Simulation summary

We ran r2SCAN shifted to the HSE06 gap on Sr2CuP2O8 in C2/m, #12 and found that its threshold energy for direct absorption of 1 per micrometer is 4.26 eV, its theoretical absorption onset energy minus bandgap is 0.06 eV, its threshold energy for direct absorption of 10 per micrometer is 4.26 eV, its α_dir(589 nm) is 0.00 per μm and its ideal PCE at 0.5 μm absorber thickness (direct transitions only) is 0.0 %. When Np2LaNa3Te6 in C2/m, #12 is calculated with HSE06, the theoretical bandgap energy is 1.30 eV. We ran r2SCAN+rVV10 on Sr6N2Te3 in R-3c, #167 and found that its m_e* (∥ ab) is 0.57 m₀ and its electron effective mass along the c axis is 0.48 m₀. We ran r2SCAN on layered perovskite Sr2RuO4 in I4/mmm and found that its heat of formation is -2.36 eV/atom. Measurements on AlTaO4 (C2/m) find a thermal conductivity of 3.9 W/(m K) (polycrystal, 94.5% dense, 298 K, laser flash with DSC heat capacity). When AlTaO4 in Pnc2 (at 300 K) is calculated with r2SCAN, the κ_ph ∥ a is 8.9 W/m-K, the b-direction phonon thermal conductivity k_ph is 8.4 W/m-K and the lattice thermal conductivity along the c axis is 6.1 W/m-K. When a neutral Al vacancy (next to 6 Al, 7 Cu and 1 Zr) in Al5Cu7Zr in C2, #5 (supercell size: 26 atoms) is calculated with HSE03, the near-Fermi-level density of states (DOS, window half-width ≈ 0.4 eV) is 0.315 states/eV per atom. When Sn2ZrS6 in P-31c, #163 is calculated with r2SCAN+D3(BJ), the heat of formation is -0.94 eV/atom. When hexagonal NbN(10-10)/PtO2(110) is calculated with r2SCAN+rVV10, the shortest interatomic distance across the interface is 2.12 Å and the interface dipole (ID) is -1.59 eV.